DFT results

* monoclinic AlCu [No. 12]: r²SCAN total e–ph coupling constant 0.24, partial λ of the lowest three phonon branches relative to λ_tot 45 %, critical temperature for superconductivity 0.00 K, superconducting Tc from anisotropic theory 0.00 K, γ (with electron-phonon mass enhancement) 1.4 mJ/(K² mol of formula units), spin-summed density of states at the Fermi energy 0.23 per eV per atom
* tetragonal PbPt₅Si [No. 123]: PBEsol + SOC total e–ph coupling constant 0.17, partial λ of the lowest three phonon branches relative to λ_tot 27 %, critical temperature for superconductivity 0.00 K, superconducting Tc from anisotropic theory 0.00 K, γ (with electron-phonon mass enhancement) 3.5 mJ/(K² mol of formula units), spin-summed density of states at the Fermi energy 0.18 per eV per atom
* alpha-ThSi2-type lanthanum disilicide [No. 141]: r²SCAN total e–ph coupling constant 0.53, partial λ of the lowest three phonon branches relative to λ_tot 21 %, critical temperature for superconductivity 1.9 K, superconducting Tc from anisotropic theory 1.9 K, McMillan T_c 2.2 K, critical temperature T_c estimated with the Allen–Dynes equation 2.3 K [experiment: superconducting temperature 2.3 K (from the heat capacity)]
* tetragonal HfGeSe [No. 129]: r²SCAN total e–ph coupling constant 0.11, partial λ of the lowest three phonon branches relative to λ_tot 15 %, critical temperature for superconductivity 0.00 K, superconducting Tc from anisotropic theory 0.00 K, γ (with electron-phonon mass enhancement) 0.80 mJ/(K² mol of formula units), spin-summed density of states at the Fermi energy 0.10 per eV per atom
* tetragonal Pt₂Co [No. 139]: GGA-PBEsol spin-resolved e-ph coupling parameter λ (minority spin) 0.58, electron–phonon transport coupling constant λ_tr for minority-spin carriers 0.61
* orthorhombic ZnRhY [No. 62]: r²SCAN total e–ph coupling constant 0.40, partial λ of the lowest three phonon branches relative to λ_tot 21 %, critical temperature for superconductivity 0.24 K, superconducting Tc from anisotropic theory 0.27 K, McMillan T_c 0.28 K, critical temperature T_c estimated with the Allen–Dynes equation 0.28 K
* Sc4Se3S2 [C2/m]: r²SCAN total e–ph coupling constant 0.39, partial λ of the lowest three phonon branches relative to λ_tot 13 %, critical temperature for superconductivity 0.27 K, superconducting Tc from anisotropic theory 0.38 K, McMillan T_c 0.31 K, critical temperature T_c estimated with the Allen–Dynes equation 0.31 K
* tetragonal Pt₄Si [No. 129]: PBEsol + SOC total e–ph coupling constant 0.22, partial λ of the lowest three phonon branches relative to λ_tot 22 %, critical temperature for superconductivity 0.00 K, superconducting Tc from anisotropic theory 0.00 K, γ (with electron-phonon mass enhancement) 6.0 mJ/(K² mol of formula units), spin-summed density of states at the Fermi energy 0.41 per eV per atom
* rhombohedral Mo₂Nb₃Ta₂ [No. 166]: PBEsol + SOC total e–ph coupling constant 0.59, partial λ of the lowest three phonon branches relative to λ_tot 26 %, critical temperature for superconductivity 2.7 K, superconducting Tc from anisotropic theory 2.9 K, McMillan T_c 3.0 K, critical temperature T_c estimated with the Allen–Dynes equation 3.1 K
* tetragonal Al₂Pt₅Y [No. 139]: r²SCAN total e–ph coupling constant 0.16, partial λ of the lowest three phonon branches relative to λ_tot 28 %, critical temperature for superconductivity 0.00 K, superconducting Tc from anisotropic theory 0.00 K, γ (with electron-phonon mass enhancement) 4.3 mJ/(K² mol of formula units), spin-summed density of states at the Fermi energy 0.20 per eV per atom
* cubic TaO (tantalum monoxide) [No. 221]: r²SCAN total e–ph coupling constant 0.50, partial λ of the lowest three phonon branches relative to λ_tot 27 %, critical temperature for superconductivity 1.5 K, superconducting Tc from anisotropic theory 1.7 K, McMillan T_c 1.7 K, critical temperature T_c estimated with the Allen–Dynes equation 1.7 K
* HfMoP [P-62m]: PBEsol + SOC total e–ph coupling constant 0.24, partial λ of the lowest three phonon branches relative to λ_tot 16 %, critical temperature for superconductivity 0.00 K, superconducting Tc from anisotropic theory 0.00 K, γ (with electron-phonon mass enhancement) 3.2 mJ/(K² mol of formula units), spin-summed density of states at the Fermi energy 0.36 per eV per atom